Calculated properties

Mg2HgTe3 (P31) | HSE06 hybrid DFT | computed E_gap 1.96 eV
Sr4CuGa3 (Pmm2) | r2SCAN meta-GGA | ε″ (interband, 0.5 eV) 52 | ε″ (interband, 0.75 eV) 31 | ε″ (interband, 1 eV) 17 | ε″ (interband, 1.25 eV) 16 | ε″ (interband, 1.5 eV) 18 | ε″ (interband, 2 eV) 9.5
Ni12GaB5 (Immm) | r2SCAN meta-GGA | perceptual lightness L* 82 | CIE a* -1 | color parameter b* 3 | colour coordinate C* (CIELAB) 3
TlCa2PuCl8 (P2/m) | r2SCAN+U | depth of the other spin channel's band edge below the valence band maximum 0.33 eV | fully spin-polarised energy range at the bottom of the conduction band 1.66 eV
ordered Y2Ge0.25Si0.75Te (R-3m) | r2SCAN+rVV10 | formation energy from the elements -1.34 eV per atom
TlCd2SbO6 (R3) | r2SCAN meta-GGA | average electron effective mass 0.17 m_0
Y3In3TiS8 (R-3m) | r2SCAN+rVV10 | perceptual lightness L* 56 | CIE a* 2 | color parameter b* -7 | colour coordinate C* (CIELAB) 7
Sr2CoSnO6 (P4/mmm) | r2SCAN+U | electric field gradient V_zz at Sr -0.48 ×10²¹ V/m² | electric field gradient asymmetry η at the strontium nucleus 0.34 | absolute value of the nuclear quadrupole coupling constant of strontium 3.52 MHz | max. NQR freq. (Sr) 0.581 MHz | electric field gradient V_zz at Co 12.5 ×10²¹ V/m² | electric field gradient asymmetry η at the cobalt nucleus 0.07
La2CuPtO6 (C2/m) | r2SCAN meta-GGA | average electron effective mass 4.20 m_0
Cs4Al2O4(O2) (C2/m), (001)-oriented surface | r2SCAN meta-GGA | surface formation energy 0.17 J/m^2
V2W2Mo3(100) surface (C2/m), top layer V, then Mo | r2SCAN meta-GGA | WF 3.87 eV
Bi3SbO7 (C2221) | r2SCAN meta-GGA | volumetric mass density 8.78 g/cc
AgAlSe2 (P-4m2), CB electrons | HSE06 + spin-orbit coupling | thermopower S with 1e+18 carriers/cm³ at 300 K -269 uV/K | thermopower S with 1e+19 carriers/cm³ at 300 K -103 uV/K | thermopower S with 1e+20 carriers/cm³ at 300 K -27 uV/K
MgCdRh2N2 (P4/mmm) | AM05 | mean density of states in a window of roughly ±0.2 eV centred on E_F 0.489 states/eV per atom
Ti2IrCu (Fm-3m) | r2SCAN meta-GGA | ratio of absorption cross-section to particle volume for a small sphere suspended in water at wavelengths of 400 to 700 nm 15 μm²/μm³ | ratio of absorption cross-section to particle volume for a small sphere suspended in water at wavelengths of 700 to 1350 nm 5.4 μm²/μm³
C18H12CuS12 (P-1) | r2SCAN+rVV10 | average volume per atom 12.4 Å^3/atom; vs observed: volume 12.90 Å³/atom (293 K, diffraction)
ZnInGaO4 (R3m), interstitial fluorine, in the growth that favours it most | r2SCAN with HSE06 band edges (remark: further charges may be stable) | defect formation energy E^f for a mid-gap Fermi level 2.81 eV
Hf5BN4(310) surface (I4/m) | r2SCAN meta-GGA | surface formation energy 1.72 J/m^2
Ca2LaSiN (P4/mmm) | r2SCAN meta-GGA | perceptual lightness L* 66 | CIE a* 0.00 | color parameter b* -3 | colour coordinate C* (CIELAB) 3
C18H12Lu2O14 (P-1), O vacancy, site 2i at 0.36 0.55 0.33 | HSE06 hybrid DFT | (+2/0) thermodynamic transition level above the valence band edge 1.88 eV | (+2/0) thermodynamic transition level below the conduction band edge 2.45 eV
Ba3Pt2 (P-3m1) | r2SCAN meta-GGA | plasma frequency 3.04 eV | root-mean-square Fermi velocity 4.52 ×10⁵ m/s | λ × ρ_0 25.5 ×10⁻¹⁶ Ω m² | lowest plasma frequency ω_p 3.02 eV | maximum Drude plasma frequency 3.06 eV | product of bulk resistivity and mean free path (ρ_0λ) along the optimal axis 24.9 ×10⁻¹⁶ Ω m²
CuRhTe4 (P2/m) | r2SCAN+rVV10 | electric field gradient V_zz at Cu 1.28 ×10²¹ V/m² | electric field gradient asymmetry η at the copper nucleus 0.63 | absolute value of the nuclear quadrupole coupling constant of copper 6.81 MHz | max. NQR freq. (Cu) 3.62 MHz | electric field gradient V_zz at Rh 3.16 ×10²¹ V/m² | electric field gradient asymmetry η at the rhodium nucleus 0.43
NiAu2In(100) surface (I4/mmm), 8.1 Å film | HSE06 hybrid DFT (remark: doubtful: it includes the strain energy of another functional's geometry) | surface formation energy 1.05 J/m^2
LaSb3O9 (Cmcm), magnesium on the lanthanum site, in the growth that favours it most | r2SCAN with HSE06 band edges (remark: further charges may be stable) | ΔE_f(q = +1) with the Fermi energy at the VBM 3.80 eV | ΔE_f(q = 0) with the Fermi energy at the VBM 3.62 eV | ΔE_f(q = -1) with the Fermi energy at the VBM 4.59 eV
Ta6O (C2/m) | BEEF-vdW | mean density of states in a window of roughly ±0.2 eV centred on E_F 0.538 states/eV per atom
Mg2CdTeSe2(110) surface (Cmc21), top layer MgSe, then CdTe | r2SCAN+rVV10 | surface formation energy 0.47 J/m^2
Mo3SiC (Cmcm) | GGA-PBEsol | average volume per atom 12.8 Å^3/atom
Ca2Pt6Si (P63/mmc) | r2SCAN meta-GGA | formation energy from the elements -0.80 eV per atom
Mg2VRh3 (Cmmm) | r2SCAN meta-GGA | product of resistivity and electron mean free path along the least favourable axis 37.4 ×10⁻¹⁶ Ω m²
Sr2Al2Si2PN5 (P1) | GGA-PBEsol | ε_∞ (isotropic average) 5.910 | long-wavelength refractive index n_∞ averaged over polarisation directions 2.431
BiAlO3 (Pcca) | r2SCAN meta-GGA | low-frequency dielectric constant 25.4; vs observed: BiAlO3 (rhombohedral, R3c): static permittivity 94.2 (ceramic, 298 K)
Ce8C4O3 (C2/m) | r2SCAN meta-GGA | orbital-resolved DOS at E_F for Ce 5d (eV⁻¹ per Ce atom) 0.41 | orbital-resolved DOS at E_F for Ce 4f (eV⁻¹ per Ce atom) 1.31 | orbital-resolved DOS at E_F for C 2p (eV⁻¹ per C atom) 0.077 | orbital-resolved DOS at E_F for O 2p (eV⁻¹ per O atom) 0.020